First-principles data

VO (C2/m, monoclinic) | r²SCAN | average volume per atom 10.3 A^3/atom; vs experiment: VO (Fm-3m): volume = 8.74 Å³/atom (diffraction)
BS (P3̄m1, trigonal), carriers: electrons | a thermal average over PBEsol's bands (fitted to HSE06's) | m*_cond (electrons, HSE06 bands) 0.437 m_0
cubic SrSnO₃, -1.5% (111) biaxial strain | BLYP+D3(BJ) | average volume per atom 13.8 A^3/atom; vs experiment: unstrained SrSnO3 (Pnma): volume = 13.07 Å³/atom (diffraction)
HfAg₃ (Pmmn, orthorhombic) | r2SCAN, from the Fermi surface | mean plasma energy ħω_p 4.12 eV
Li8N2Te (I41md), holes | HSE06+SOC | Seebeck coefficient at 600 K and a carrier concentration of 1e+18 cm⁻³ 682 μV/K | Seebeck coefficient at 600 K and a carrier concentration of 1e+19 cm⁻³ 484 μV/K | Seebeck coefficient at 600 K and a carrier concentration of 1e+20 cm⁻³ 290 μV/K | Seebeck coefficient at 600 K and a carrier concentration of 1e+21 cm⁻³ 125 μV/K
KZnP (P6₃/mmc, hexagonal), T = 600 K | r²SCAN | median v_g of heat-carrying phonons along the κ_max direction 2.1 km s⁻¹ | median lifetime of phonons carrying heat along the best-conducting direction 3.7 ps
ZrTi₃Mn₂ (P4/mmm, tetragonal) | r²SCAN | 4d-projected local density of states at the Fermi level per eV per zirconium atom 1.37 | 3d-projected local density of states at the Fermi level per eV per titanium atom 0.65 | 3d-projected local density of states at the Fermi level per eV per manganese atom 0.87
Sn₃Si₅GeC₃ (Cm, monoclinic), (001) in-plane biaxial strain of +3%, no out-of-plane cell relaxation | vdW-DF2 | strain energy E_s 20.20 meV/atom | avg. in-plane stress (+ = tension) 5.132 GPa
Li₂V₁₈O₃₉ (C2/m, monoclinic) | r2SCAN+U | 3d-projected local density of states at the Fermi level per eV per vanadium atom 0.24 | 2p-projected local density of states at the Fermi level per eV per oxygen atom 0.033
Sr₂YAlCr₂O₇ (Ima2, orthorhombic) | r2SCAN+SOC | MCA constant 0.39 MJ/m³ | anisotropy energy E_ani 0.21 meV per magnetic atom
RbMg₃ZnPAs₂ (Pmm2, orthorhombic), in the unit cell of CsMg₃ZnPAs₂ | r²SCAN | calculated band gap E_g 1.47 eV
V₃O₅F (P1̄, triclinic) | r2SCAN+U | μ_0M_s 0.50 T
V3Mo (Fm-3m), (110) surface, 4.2 Å film | r²SCAN | work function Φ 4.66 eV
Ta₃W (Cm, monoclinic) | r²SCAN | 11 component of the elastic stiffness tensor in Voigt notation 317 GPa | 12 component of the elastic stiffness tensor in Voigt notation 183 GPa | 13 component of the elastic stiffness tensor in Voigt notation 177 GPa | 22 component of the elastic stiffness tensor in Voigt notation 315 GPa | 23 component of the elastic stiffness tensor in Voigt notation 183 GPa | 33 component of the elastic stiffness tensor in Voigt notation 321 GPa
Li₇CuSi₂ (Pnma, orthorhombic) | r²SCAN | E_form -0.25 eV/atom
MgGa₂PbN₄ (I4̄2m, tetragonal), in the unit cell of MgGa₂SnN₄ | r2SCANh | calculated lowest direct band-gap energy E_dir 1.696 eV
rock-salt SrPo(100) with a fcc Cu(100) overlayer | r2SCAN+rVV10 (remark: this method failed a lab check: work of separation) | work of separation 1.13 J m⁻²
Fr₃Cl₂F (P3̄m1, trigonal) | r2SCAN+rVV10 | energy above the ground-state hull 52 meV/atom | volumetric mass density 5.55 g cm⁻³ | formation energy per atom including spin-orbit coupling -2.404 eV/atom
In₂Al₂NP₃ (Pmm2, orthorhombic), point defect As_{P} (site 1 of 2), 1/12 substitution | r²SCAN | cell length a 3.898 Å | lattice parameter b 7.686 Å | lattice parameter c 5.366 Å | ⟨d⟩ from the doped site to its 4 NNs 2.492 Å | relative change in mean atomic volume 0.678 %
C₁₃H₁₄ClNO₇S (P1̄, triclinic) | r2SCAN+rVV10 | energy above the ground-state hull 280 meV/atom | cohesive energy E_c 4.76 eV/atom | volumetric mass density 1.61 g cm⁻³
(001) CuMnTeO₆ surface (C2, monoclinic), slab: large | r²SCAN | energy of adsorption of H₂O (r²SCAN meta-GGA) -1.14 eV | energy of adsorption of NH₃ (r²SCAN meta-GGA) -1.55 eV | H₂O adsorption energy minus NH₃ adsorption energy with the r2SCAN meta-GGA functional 0.42 eV
NbNi4In (Cmcm) | r²SCAN | CIE L* 83 | a* value 0.00 | CIELAB b* (+ yellow, − blue) 0.00 | chroma C* 1
CaPbMnCl₆ (P3̄1c, trigonal) | r2SCAN+U+rVV10 | conduction-band effective mass parallel to the ab plane 1.2 m_0 | electron effective mass along c 0.90 m_0
CaLaCrTaO6 (Pc) | r2SCAN+U | electron effective mass 1.50 m_0